First-principles data

Task: estimate the GGA-PBEsol result for MgZn4O5 (space group R3m) (-0.5% biaxial strain in the (0001) plane).
Answer: cell volume per atom 11.7 Å³ per atom

Q: What does PET-OMAD-S (machine-learned potential) give for Ga2AlP2As (space group No. 119)?
A: The bulk modulus B is 75 GPa.

Task: estimate the HSE06 result for ZnInPS (space group No. 31).
Answer: computed bandgap 1.78 eV

Q: What does r²SCAN give for TmMgCu4 (space group No. 216)?
A: The density is 8.26 g cm⁻³, the energy relative to competing phases is -37 meV/atom and the DOS at EF is 0.41 per eV per atom.

As measured, NaBiO3 (R-3) has a density of 6.5 g/cm³ (given as relative density).
Task: estimate the r2SCAN+rVV10 result for ilmenite NaBiO3 (space group R-3).
Answer: density 6.61 g cm⁻³, energy relative to competing phases -11 meV/atom and cohesive energy 3.77 eV per atom

Task: estimate the PBEsol+DMFT at 600 K with a fixed double counting, paramagnetic result for ZrFe4P2 (space group No. 136) (double counting: fixed, kelvin: 600).
Answer: paramagnetic DMFT band gap 0.0 eV, DMFT mass enhancement 2.1, electronic specific heat coefficient γ per formula unit from dynamical mean-field theory 70.9 mJ/(mol K²), largest dynamically screened local magnetic moment along a single axis in the paramagnetic phase (DMFT) 0.9 μB and maximum instantaneous local moment along a single axis (DMFT) 1.96 μB

Q: What does r²SCAN give for GaAl2P2As (space group No. 119) (remark: doubtful: it includes the strain energy of another functional's geometry)?
A: The ΔEf is -0.62 eV per atom.

Task: estimate the GGA-PBEsol result for Zr7N (space group No. 148).
Answer: net magnetization 0.00 μB per atom

In experiments on Nb (Im-3m), the bulk modulus is 169 GPa (bcc).
Q: What does GGA-PBEsol give for columbium (space group No. 229)?
A: The bulk modulus B is 184 GPa.

Experiment gives unstrained PtGa2 (Fm-3m) a volume of 17.21 Å³/atom (diffraction).
Q: What does LDA give for fluorite-type PtGa2 (space group Fm-3m) (-1% biaxial strain in the (110) plane)?
A: The cell volume per atom is 16.8 Å³ per atom.

Task: estimate the phonons alone in r2SCAN, at 300 K result for ThIrSn (space group No. 189).
Answer: electron MFP at room temperature from r²SCAN 11.8 nm

Q: What does DD-r2SCANH with spin-orbit coupling give for MgGa2N2 (space group No. 194)?
A: The computed bandgap is 2.93 eV.

Task: estimate the r²SCAN result for NpCoB4 (space group No. 55) (remark: the magnetic order is undecided).
Answer: maximum local magnetic moment 2.93 μB, magnetization 0.88 T and Fermi-level spin polarization magnitude 1 %

Q: What does r²SCAN give for Ba2AcNbO6 (space group No. 225)?
A: The density is 6.67 g cm⁻³, the energy relative to competing phases is 62 meV/atom and the cohesive energy is 6.29 eV per atom.

Task: estimate the GGA-PBEsol result for AlB2N2P (space group No. 119).
Answer: cell volume per atom 9.3 Å³ per atom

Q: What does r²SCAN give for Ru2CuBe3 (space group No. 164)?
A: The net magnetization is 0.00 μB per atom.

Q: What does r²SCAN give for Lu4FeC3 (space group No. 221)?
A: The cell volume per atom is 15.9 Å³ per atom.

Task: estimate the GGA-PBE result for BaReN3 (space group Pbcm).
Answer: ΔEf -0.52 eV per atom

Q: What does GGA-PBEsol give for Pd3ZnPbS2 (space group No. 166)?
A: The density is 8.38 g cm⁻³ and the DOS at EF is 0.27 per eV per atom.

Task: estimate the r2SCAN+rVV10 result for Rb2CaSiS4 (space group No. 121).
Answer: density 2.88 g cm⁻³, energy relative to competing phases 99 meV/atom and cohesive energy 4.14 eV per atom

Task: estimate the r2SCAN+rVV10 result for RbCrCl3 (space group No. 15).
Answer: computed minimum direct energy gap 1.14 eV

Task: estimate the r²SCAN result for MgPbSe2 (space group No. 123).
Answer: density 6.303 g cm⁻³, mean nearest-neighbour distance 2.947 Å, mean Pb–neighbor distance (6 nearest neighbors) 2.949 Å and mean Mg–neighbor distance (6 nearest neighbors) 2.949 Å

Task: estimate the GGA-PBEsol result for InGaN2 (space group No. 156) (+2.4% biaxial strain parallel to (0001)).
Answer: isotropic shear modulus μ (Hill approximation) 69.42 GPa, modulus of elasticity (Hill average) 177.6 GPa, elastic stiffness constant C11 223.1 GPa, elastic stiffness constant C12 84.97 GPa and elastic stiffness constant C13 82.40 GPa

Task: estimate the r2SCAN, of the electrons alone, at long wavelengths result for CaCd2Sb2 (space group No. 164).
Answer: refractive index anisotropy (Δn) 0.151 and refractive index n 3.650

Q: What does r²SCAN give for dolomite-type SrSn(BO3)2 (space group R-3)?
A: The static dielectric constant is 8.9.

Task: estimate the r²SCAN result for RuCu4Zn2 (space group No. 166).
Answer: net magnetization 0.00 μB per atom

Task: estimate the GGA-PBEsol result for RuNbO4 (space group No. 65) (+2.4% biaxial strain parallel to (100)).
Answer: density of electronic states g(E) within roughly 0.2 eV on either side of the Fermi level 0.645 states/eV per atom, max. atomic spin moment ms 0.000 μB, total energy per atom referenced to zero strain 20.69 meV/atom and mean in-plane stress σ∥ (positive = tensile) 12.35 GPa

Task: estimate the r2SCAN+rVV10 result for CsCrBr3 (space group P21/c).
Answer: density 4.37 g cm⁻³, energy relative to competing phases 33 meV/atom and cohesive energy 3.23 eV per atom

When unstrained C (diamond, Fd-3m) is measured, the hole mass is 0.75 m_e (Hall effective mass).
Task: estimate the GGA-PBEsol result for C (space group Fd-3m) (+1.6% uniaxial strain along [001], other dimensions held).
Answer: hole effective mass (harmonic mean over directions) 0.338 m0, total energy per atom referenced to zero strain 4.618 meV/atom and longitudinal stress in uniaxial tension (+) or compression (−) 16.75 GPa

Task: estimate the r2SCAN+D3(BJ) result for a free-standing 2D crystal of WMoS4 (space group No. 8) (1 ML).
Answer: energy of cleavage 0.45 J m-2

Q: What does r²SCAN give for BaCaZr2O6 (space group No. 31)?
A: The density is 5.43 g cm⁻³ and the cohesive energy is 6.81 eV per atom.

Task: estimate the r²SCAN result for TlAgF6 (space group P4/mnc).
Answer: cell volume per atom 13.6 Å³ per atom